We ran r²SCAN+rVV10 on Cs2NaRhBr6 (P-3m1) and found that its absolute value of eQV_zz/h at the bromine nucleus is 290 MHz and its highest-frequency Br NQR line is 145 MHz. When NiCuGa6 (Cmmm) is calculated with r²SCAN, the nickel 3d occupation number per atom is 8.9, the barycentre of the filled part of the Ni 3d band referenced to the Fermi energy is -2.48 eV, the copper 3d occupation number per atom is 9.6, the barycentre of the filled part of the Cu 3d band referenced to the Fermi energy is -4.20 eV, the gallium 4s occupation number per atom is 1.1 and the barycentre of the filled part of the Ga 4s band referenced to the Fermi energy is -6.56 eV. We ran GGA-PBEsol on W3MoBa6O18 (R3) and found that its volume is 14.5 Å³ per atom. We ran r²SCAN on BiPd9Mn2 (P4/mmm) and found that its volume is 15.6 Å³ per atom. When holes in Cs3B6H12S4Br (P63mc) is calculated with r²SCAN + SOC (remark: The holes are so heavy that they may hop rather than move in bands, which the calculation assumes), the Seebeck coefficient at 900 K and a carrier concentration of 1e+18 cm⁻³ is 796 μV/K, the Seebeck coefficient at 900 K and a carrier concentration of 1e+19 cm⁻³ is 597 μV/K, the Seebeck coefficient at 900 K and a carrier concentration of 1e+20 cm⁻³ is 399 μV/K and the Seebeck coefficient at 900 K and a carrier concentration of 1e+21 cm⁻³ is 204 μV/K. When Bi4SnS7 (Cm) (ε_[100] = -1.5%, uniaxial) is calculated with r²SCAN, the orientationally averaged effective hole mass (harmonic average) is 0.402 m_e, the energy difference ΔE with respect to the unstrained lattice is 0.669 meV atom⁻¹ and the tension-positive uniaxial stress is -0.506 GPa. We ran GGA-PBEsol on ZnPtTi4 (Cmmm) (using the Hf4PtZn cell parameters) and found that its near-Fermi-level density of states (DOS, window half-width ≈ 0.2 eV) is 0.981 states/eV per atom. When holes in barium calcium niobate (Ba3CaNb2O9) (P-3m1) is calculated with HSE06 + SOC, the Seebeck coefficient at 600 K and a carrier concentration of 1e+18 cm⁻³ is 812 μV/K, the Seebeck coefficient at 600 K and a carrier concentration of 1e+19 cm⁻³ is 614 μV/K, the Seebeck coefficient at 600 K and a carrier concentration of 1e+20 cm⁻³ is 415 μV/K and the Seebeck coefficient at 600 K and a carrier concentration of 1e+21 cm⁻³ is 217 μV/K. When SnZnCa (P63/mmc) is calculated with r²SCAN, the ΔHf is -0.57 eV per atom. We ran PBE0 on N on O's site next to N on O's site in HfSiO4 (I41/amd) (remark: the host may rearrange around N_O–N_O(+3)) and found that its E_bind for N_O^+ + N_O^2+ → (N_O-N_O)^3+ (energy released on pairing) is 3.67 eV. We ran r²SCAN on the neutral point defect V_Rh (next to 12 Rh) in Rh4Fe (I4/mmm) (Rh-rich case, periodic cell with 25 atoms) (remark: not the ground state) and found that its E_f is 1.89 eV. When TaS2 (hexagonal) is measured, the formation enthalpy is -354 kJ/mol (298 K). We ran RPA@r²SCAN on 1T-tantalum disulfide and found that its ΔHf is -1.22 eV per atom. When electrons in LiHF2 (R-3m) is calculated with HSE06 + SOC, the Seebeck coefficient at 300 K and a carrier concentration of 1e+18 cm⁻³ is -455 μV/K, the Seebeck coefficient at 300 K and a carrier concentration of 1e+19 cm⁻³ is -261 μV/K, the Seebeck coefficient at 300 K and a carrier concentration of 1e+20 cm⁻³ is -97 μV/K and the Seebeck coefficient at 300 K and a carrier concentration of 1e+21 cm⁻³ is -23 μV/K. We ran r²SCAN on Ti3NbP2 (I4mm) and found that its elastic tensor component C44 is 93.75 GPa, its ν_VRH is 0.269, its longitudinal sound speed in the polycrystalline material is 7.357 km s⁻¹, its transverse acoustic velocity vT in polycrystalline form is 4.138 km s⁻¹ and its Debye temperature ΘD from the average sound velocity is 557.5 K. When Ta2Ge3 (I4/mmm) is calculated with r²SCAN+SOC, the near-Fermi-level density of states (DOS, window half-width ≈ 0.2 eV) is 0.350 states/eV per atom. When Y3Si5ON9 (Pbcm) is calculated with r²SCAN, the ⟨q_Bader⟩(Y) is 2.16 e, the ⟨q_Bader⟩(Si) is 3.19 e, the ⟨q_Bader⟩(O) is -1.62 e and the ⟨q_Bader⟩(N) is -2.31 e. We ran r²SCAN + SOC on holes in PbCuDy (P63mc) (remark: The undoped crystal's own electrons and holes change the coefficient by 10 μV/K or more up to 10²⁰ per cm³ at 300 K, up to 10²⁰ at 600 K and up to 10²¹ at 900 K, and the second set's often at heavier doping and lower temperature too. Those values, of which some even have their sign reversed, hang on the overlap, and on giving electrons and holes the same relaxation time. r2SCAN can close a real gap. In the DFT code and without spin-orbit coupling, HSE06 gives these bands no gap) and found that its Seebeck coefficient at 900 K and a carrier concentration of 1e+18 cm⁻³ is -34 μV/K, its Seebeck coefficient at 900 K and a carrier concentration of 1e+19 cm⁻³ is -34 μV/K, its Seebeck coefficient at 900 K and a carrier concentration of 1e+20 cm⁻³ is -32 μV/K and its Seebeck coefficient at 900 K and a carrier concentration of 1e+21 cm⁻³ is 13 μV/K. We ran HSE on SrAu2Se2 (I41/amd) and found that its calculated energy gap is 2.27 eV. We ran r²SCAN on Ba2AuAl3 (Fmmm) and found that its absorptive part of the interband relative permittivity at 0.5 eV is 38, its absorptive part of the interband relative permittivity at 0.75 eV is 27, its absorptive part of the interband relative permittivity at 1 eV is 28, its absorptive part of the interband relative permittivity at 1.25 eV is 23, its absorptive part of the interband relative permittivity at 1.5 eV is 14 and its absorptive part of the interband relative permittivity at 2 eV is 5.7. We ran r²SCAN on BaPdO3 (P63cm) and found that its average phonon frequency of the Ba atoms is 94 cm⁻¹, its average phonon frequency of the Pd atoms is 263 cm⁻¹ and its average phonon frequency of the O atoms is 419 cm⁻¹. We ran r²SCAN on Sc5S7 (C2/m) and found that its elastic stiffness constant C11 is 155 GPa, its elastic stiffness constant C12 is 54.0 GPa, its elastic stiffness constant C13 is 59.7 GPa, its elastic stiffness constant C22 is 181 GPa, its elastic stiffness constant C23 is 45.1 GPa and its elastic stiffness constant C33 is 158 GPa. When In2Pd4Zr3 (P-3m1) (at a pressure of 9 GPa) is calculated with GGA-PBEsol, the calculated energy gap is 0.00 eV. We ran r²SCAN+rVV10 on CsCrGeTe3 (P21/m) and found that its first-neighbor distance r(Ge–Te) is 2.65 angstrom, its first-neighbor distance r(Cr–Te) is 2.72 angstrom and its first-neighbor distance r(Cs–Ge) is 3.73 angstrom. Experimentally, SrO2 (I4/mmm) has a highest zone-centre phonon of 865 cm⁻¹ (powder, Raman). When strontium peroxide (SrO2) (Immm) is calculated with r²SCAN (remark: has imaginary modes; without LO-TO splitting), the highest phonon wavenumber at q = 0 (without LO–TO splitting) is 881 cm⁻¹. When BaLiBO3 (P21/c) (for T = 300 K) is calculated with r²SCAN, the phonon frequency below which 50% of the heat is carried is 50 cm⁻¹. When a (100) slab of Rh3YP (I4mm) (7.9 Å slab) is calculated with SG4, the near-Fermi-level density of states (DOS, window half-width ≈ 0.2 eV) is 0.586 states/eV per atom. We ran r²SCAN on GaPdSrBa (R3m) (at a pressure of 2 GPa) and found that its frequency of the lowest Γ-point optical mode (negative values denote imaginary frequencies) is 52.65 cm⁻¹. When Al2Sr3Ge2 (Immm) is calculated with r²SCAN + SOC (remark: The undoped crystal's own electrons and holes change the coefficient by 10 μV/K or more up to 10²¹ per cm³ at 300 K, up to 10²¹ at 600 K and up to 10²¹ at 900 K, and the second set's often at heavier doping and lower temperature too. Those values, of which some even have their sign reversed, hang on the overlap, and on giving electrons and holes the same relaxation time. r2SCAN can close a real gap. HSE06 gives these bands no gap), the relaxation-time-normalized electrical conductivity of the undoped crystal parallel to the a axis at 300 K is 180 ×10¹⁸ per Ω m s, the relaxation-time-normalized electrical conductivity of the undoped crystal parallel to the a axis at 600 K is 180 ×10¹⁸ per Ω m s, the relaxation-time-normalized electrical conductivity of the undoped crystal parallel to the a axis at 900 K is 170 ×10¹⁸ per Ω m s, the b-axis electrical conductivity per relaxation time σ/τ of the undoped material at 300 K is 140 ×10¹⁸ per Ω m s, the b-axis electrical conductivity per relaxation time σ/τ of the undoped material at 600 K is 140 ×10¹⁸ per Ω m s and the b-axis electrical conductivity per relaxation time σ/τ of the undoped material at 900 K is 140 ×10¹⁸ per Ω m s. When Ga2Al2PAs3 (Pmm2) is calculated with r²SCAN (remark: without LO-TO splitting), the highest phonon wavenumber at q = 0 (without LO–TO splitting) is 423 cm⁻¹. When the (001) surface of Mg3Sb2Se6 (C2/m) is calculated with r²SCAN, the γ_surf is 0.14 J m-2. When a (10-10) slab of PtSc6Se2 (P-62m) (19.4 Å slab) is calculated with HSE12s (remark: doubtful: it includes the strain energy of another functional's geometry), the γ_surf is 0.66 J m-2. We ran r²SCAN+rVV10 on C13H11Cl2NO2S (P-1) and found that its B/G is 2.21, its longitudinal sound velocity vL is 3.42 km s⁻¹, its sound velocity vT (shear mode) is 1.82 km s⁻¹, its Debye sound velocity vD is 2.03 km s⁻¹, its θ_Debye is 275 K and its minimum lattice thermal conductivity is 0.81 W/(m·K).